DFT results

According to HSE06 + SOC, holes in BaTe [Pm-3m] has a maximum power factor divided by relaxation time at 300 K of 13 ×10¹⁰ W/(m K² s), a maximum power factor divided by relaxation time at 600 K of 44 ×10¹⁰ W/(m K² s) and a maximum power factor divided by relaxation time at 900 K of 86 ×10¹⁰ W/(m K² s). According to r²SCAN, Ce2Cr2Si2C [C2/m] has a Vzz at the Cr nucleus of -2.78 ×10²¹ V/m², a η of the EFG at Cr of 0.07, a magnitude of the Cr quadrupole coupling constant of 10.1 MHz, a max. NQR freq. (Cr) of 5.04 MHz, a Vzz at the Si nucleus of 3.54 ×10²¹ V/m² and a η of the EFG at Si of 0.10. At the r²SCAN level, Sc5NiAl4 [P4/mmm] shows a 11 component of the elastic stiffness tensor in Voigt notation of 119 GPa, a 12 component of the elastic stiffness tensor in Voigt notation of 70.8 GPa, a 13 component of the elastic stiffness tensor in Voigt notation of 78.0 GPa, a 33 component of the elastic stiffness tensor in Voigt notation of 95.7 GPa, a 44 component of the elastic stiffness tensor in Voigt notation of 76.4 GPa and a 66 component of the elastic stiffness tensor in Voigt notation of 90.1 GPa. In the lab, CdZn3Se4 (alloy, F-43m) shows a band gap of 2.46 eV (film, 15 K, photoluminescence). According to HSEsol, CdZn3Se4 [P-43m] has a computed direct gap Eg^dir of 2.04 eV, a computed Eg (with SOC) of 1.90 eV, a density ρ of 5.48 g/cm3 and an energy relative to competing phases of 12 meV per atom. At the r2SCAN+rVV10 level, NaSb [P21/c] shows an energy separation between the two highest valence bands of 0.00 eV. At the r²SCAN level, ZnMnAlS4 [Imma] (at 300 K) shows a 50% thermal conductivity accumulation frequency at 100 nm grain size of 75 cm-1 and a 90% thermal conductivity accumulation frequency at 100 nm grain size of 194 cm-1. At the r2SCAN+rVV10 level, Pb5GeCl12 [C2/m] shows a Pb 6s orbital occupancy per atom of 2.0, a mean energy of the filled lead 6s states measured from the valence band edge of -6.36 eV, a Pb 6p orbital occupancy per atom of 1.2, a Ge 4s orbital occupancy per atom of 2.0, a mean energy of the filled germanium 4s states measured from the valence band edge of -5.54 eV and a Ge 4p orbital occupancy per atom of 1.4. According to r2SCAN+rVV10, CdFeCl14 [P1] has a Vzz at the Cd nucleus of 10.3 ×10²¹ V/m², a η of the EFG at Cd of 0.99, a Vzz at the Fe nucleus of 4.54 ×10²¹ V/m² and a η of the EFG at Fe of 0.76.